DFT results

With PET-OMAD-S (machine-learned potential), we obtain for Sn5SSe3Te (space group R3m, No. 160) (remark: without LO-TO splitting) a highest zone-center phonon of 194 cm⁻¹. With Boltzmann equation in r²SCAN+rVV10, we obtain for chalcopyrite AgGaSe2 a share of the lattice thermal conductivity that is tunnelling between modes at 300 K by the Boltzmann equation in r2SCAN of 20.00 %, a ratio of the best direction's lattice thermal conductivity to the worst's at 300 K by the Boltzmann equation in r2SCAN of 1.13, a lattice thermal conductivity in its worst direction at 300 K by the Boltzmann equation in r2SCAN of 0.62 W/(m K), a mean width of the phonons, as a share of their frequency, at 300 K by the Boltzmann equation in r2SCAN of 5.60 % and a mean lattice thermal conductivity in r2SCAN with dispersion forces at 300 K of 0.67 W/(m K). Measurements on it find a thermal conductivity of 1 W/(m K) (295 K). Calculations on Cr2Sb2O11 (space group R-3m) with r²SCAN+U yield a magnetic moment of 0.00 μB per atom. With r2SCAN meta-GGA, we obtain for Sr2CoAuN (space group P4/mmm, No. 123) a field gradient Vzz (Sr) of -11.3 ×10²¹ V/m², a field gradient's asymmetry (Sr) of 0.40, a quadrupole coupling size (Sr) of 83.5 MHz, a highest NQR line (Sr) of 13.7 MHz and a field gradient's asymmetry (Co) of 0.00. With r²SCAN+U, we obtain for RbMgUCl6 (space group P-31c, No. 163) a field gradient Vzz (Rb) of -1.42 ×10²¹ V/m², a field gradient's asymmetry (Rb) of 0.00, a quadrupole coupling size (Rb) of 4.58 MHz, a highest NQR line (Rb) of 2.29 MHz, a field gradient Vzz (Mg) of -0.133 ×10²¹ V/m² and a field gradient's asymmetry (Mg) of 0.00. Calculations on LuYV2O8 (space group I-4m2, No. 119) with r²SCAN with spin–orbit coupling yield a valence spin splitting of 0.00 meV and a conduction spin splitting of 0.00 meV. With GGA-PBEsol, we obtain for wurtzite GeC (space group P6_3mc, No. 186) (-0.75% isotropic strain within the (0001) plane) a volume of 11.7 Å³ per atom. Calculations on Al2SiSe (space group I-42d, No. 122) with r²SCANh yield a theoretical least direct gap of 2.10 eV, a theoretical band gap with spin-orbit coupling of 1.88 eV, a density of 2.87 g/cm³ and an energy above competing phases of 68 meV/atom.